DFT results

| Compound | Space group | Case | Theory | Remark | Result | expt. |
|---|---|---|---|---|---|---|
| orthorhombic MnS₃Y | Pnma | - | r2SCAN | - | per-axis rms displacement of Y atoms from equilibrium at 298 K 0.096 Å; per-axis rms displacement of Mn atoms from equilibrium at 298 K 0.097 Å; per-axis rms displacement of S atoms from equilibrium at 298 K 0.093 Å | - |
| SrNb8O14 | Pbam | - | r2SCAN | - | lattice thermal conductivity along the a axis at 300 K from the Boltzmann transport equation with r2SCAN 2.90 W/m·K; κL along b at 300 K (r2SCAN, phonon BTE) 2.87 W/m·K; phonon thermal conductivity along the c axis at 300 K from r2SCAN Boltzmann transport calculations 5.05 W/m·K; r2SCAN BTE mean free path Λ50 at 50% thermal conductivity accumulation at 300 K 19.0 nm; direction-averaged phonon thermal conductivity of the isotopically pure crystal at 300 K from the Boltzmann transport equation with r2SCAN 3.65 W/m·K; proportion of heat-carrying phonon scattering due to four-phonon interactions in an r2SCAN BTE calculation at 300 K 11.1 % | - |
| La4Ir3Ga | Pmm2 | Fe substituting for Ir (site 2 of 3), 1 in 12 | PBEsol | - | DOS within ~0.4 eV of EF 0.797 states/eV per atom; spin polarization around the Fermi energy -6.69 %; M_tot per cell 2.196 μ_B; largest local magnetic moment (spin contribution) 2.071 μ_B | - |
| rhombohedral thallium bismuth sulfide (TlBiS₂) | R3̄m | - | HSE06 | - | computed lowest direct bandgap 0.83 eV; computed Eg^SOC 0.26 eV; computed smallest direct gap including spin–orbit coupling (SOC) 0.26 eV | band gap = 0.4 eV |
| tetragonal CaLa₂Sn | P4/mmm | - | r2SCAN | - | second-order elastic constant C11 66.9 GPa; second-order elastic constant C12 12.9 GPa; second-order elastic constant C13 32.0 GPa; second-order elastic constant C33 64.1 GPa; second-order elastic constant C44 35.6 GPa; second-order elastic constant C66 14.2 GPa | - |
| PuSb | Fm-3m | - | r²SCAN+rVV10 | - | C_abs/V of a small sphere in water (400–700 nm) 14 μm²/μm³; C_abs/V of a small sphere in water (700–1350 nm) 6.0 μm²/μm³ | - |
| Co2PdNi3As3 | Amm2 | - | PET-OMat-S (machine-learned potential) | - | K0 164 GPa | - |
| rhombohedral CrMo₂O₆V | R3 | - | r²SCAN+U | - | per-axis rms displacement of Cr atoms from equilibrium at 0 K 0.036 Å; per-axis rms displacement of V atoms from equilibrium at 0 K 0.038 Å; per-axis rms displacement of Mo atoms from equilibrium at 0 K 0.031 Å; per-axis rms displacement of O atoms from equilibrium at 0 K 0.052 Å | - |
| trigonal CrHoO₆Te | P3̄1c | - | r²SCAN+U | 4f levels left out | energy above the ground-state hull 0.0 meV per atom; volumetric mass density 6.69 g/cm³; total magnetic moment μ_tot excluding 4f electrons 0.00 μB per formula unit; ΔEf with SOC -2.415 eV per atom | - |
| Dy3InN | Pm-3m | - | r2SCAN | - | optical dielectric constant (real part, 633 nm) 7.0; imaginary dielectric function ε2(633 nm) 31 | - |
| monoclinic RhRuV₂ | C2/m | - | r2SCAN | - | DOS at EF 0.44 per eV per atom | - |
| Mn5C2 | C2/c | - | r2SCAN | - | net magnetization 0.18 μB per atom | - |
| chalcopyrite beryllium silicon nitride(1 0 2) slab | - | terminated by BeSiN₂ over BeSiN₂, from the bulk band edges | r2SCAN | - | surface electron affinity 2.94 eV | - |
| orthorhombic In₃Pt₂Sr(1 1 0) slab | Cmcm | 20.2 Å thick film | HSE06 | - | computed E_gap 0.00 eV | - |
| hexagonal iridium trisilicide (IrSi₃) | P6₃mc | - | vdW-DF3-opt2 | - | average volume per atom 15.7 A^3/atom | volume = 13.57 Å³/atom (diffraction) |
| RbAsSe2 | C2/c | - | r²SCAN+rVV10 | - | energy above the ground-state hull 0.0 meV per atom; E_coh 3.04 eV per atom; volumetric mass density 4.01 g/cm³ | - |
| trigonal AgCo₃Ir₂(112̄0) slab | P3m1 | 4.0 Å thick film | PBEsol+DMFT | - | maximum dynamically screened moment of a d shell in the paramagnetic state 1.479 μ_B; maximum equal-time d-shell moment 1.843 μ_B; mass enhancement m*/m 3.571 | - |
| rhombohedral GdLiTe₂ | R3̄m | - | HSE06 | - | computed lowest direct bandgap 1.84 eV | - |
| layered Li₂MnO₃ | C2/m | - | r²SCAN+U | - | net magnetization 0.00 μB per atom | - |
| trigonal O₈PbSrV₂ | P3̄ | - | r2SCAN | - | min. optical phonon freq. at Γ (imag. as negative) -54.18 1/cm; mean electronic dielectric constant ε∞ 3.848; direction-averaged n(0) 1.962; birefringence Δn (ne − no) -0.049 | - |
| Ga3AlN4 | I-42m | -1.2% biaxial strain in the (001) plane | r2SCAN | - | strain energy 2.971 meV per atom; average in-plane stress (σxx + σyy)/2 (tensile > 0) -3.464 GPa | - |
| LaY2Rh | Cmcm | - | r2SCAN | - | per-atom electron population of the occupied La(5d) states 2.4; mean energy of the filled lanthanum 5d states measured from the Fermi level -1.54 eV; per-atom electron population of the occupied La(4f) states 0.2; mean energy of the filled lanthanum 4f states measured from the Fermi level -1.57 eV; per-atom electron population of the occupied Y(4d) states 1.9; mean energy of the filled yttrium 4d states measured from the Fermi level -1.48 eV | - |
| Sr3RhC4 | C2/m | - | r2SCAN | - | average interband ε₂ between 800 and 2500 nm 5.9 | - |
| tetragonal Al₈Cu₄Np(1 0 0) slab | I4/mmm | terminated by NpAl₄ over Al and, on the other side, terminated by Al over Al and 4 Cu | r2SCAN | - | averaged surface energy E_surf 1.22 J/m2; directionally averaged mean tensile surface stress f 2.1 N/m | - |
| hexagonal B₂Bi₂O₇Sr | P6₃/m | - | r²SCAN+rVV10 and r²SCAN | - | conduction-band Fröhlich electron–phonon coupling constant 4.95; Eb (electron polaron) 261 meV; conduction-band polaron mass 10 m₀; Fröhlich polaron coupling constant for holes 3.43; hole polaron binding energy 176 meV; hole polaron effective mass 2.8 m₀ | - |
| tetragonal CaLaMg₂ | P4/mmm | - | r2SCAN | - | interband imaginary permittivity ε″ at 3 eV 7.9; interband imaginary permittivity ε″ at 5 eV 4.0 | - |
| triclinic C₁₅H₁₀BrClO₂S | P1̄ | - | r²SCAN + SOC | - | valence-band spin splitting 0.00 meV; linear spin-splitting coefficient for holes 0.00 eV Å; magnitude of the conduction-band spin splitting 0.00 meV; conduction-band spin-splitting constant α 0.00 eV Å | - |
| TiTa3N4 | P-6m2 | - | r2SCAN | - | volumetric mass density 12.75 g/cm³; energy above the convex hull of competing phases 124 meV per atom; E_coh 7.34 eV per atom; electronic DOS g(EF) 0.35 per eV per atom | - |
| triclinic AsBiMnO₅ | P1̄ | - | r²SCAN+U | - | second-order elastic constant C44 38.3 GPa; second-order elastic constant C55 35.6 GPa; second-order elastic constant C66 33.8 GPa; second-order elastic constant C14 3.9 GPa; second-order elastic constant C15 9.1 GPa; second-order elastic constant C16 -5.1 GPa | - |
| orthorhombic AlCuNi | Cmcm | (010)-plane biaxial strain: +2.4% | PET-OMat-S (machine-learned potential) | - | min. optical phonon freq. at Γ (imag. as negative) 48.34 1/cm | - |
| a-Al₀.₅₅La₀.₃₁Si₀.₁₄O₁.₂₂₁N₀.₂₃₃ | - | - | r2SCAN | a learned potential made the glass | εs 14.721 | - |
| Dy5Tm3Ir2In2 | F-43m | - | r2SCAN | - | K0 72 GPa | - |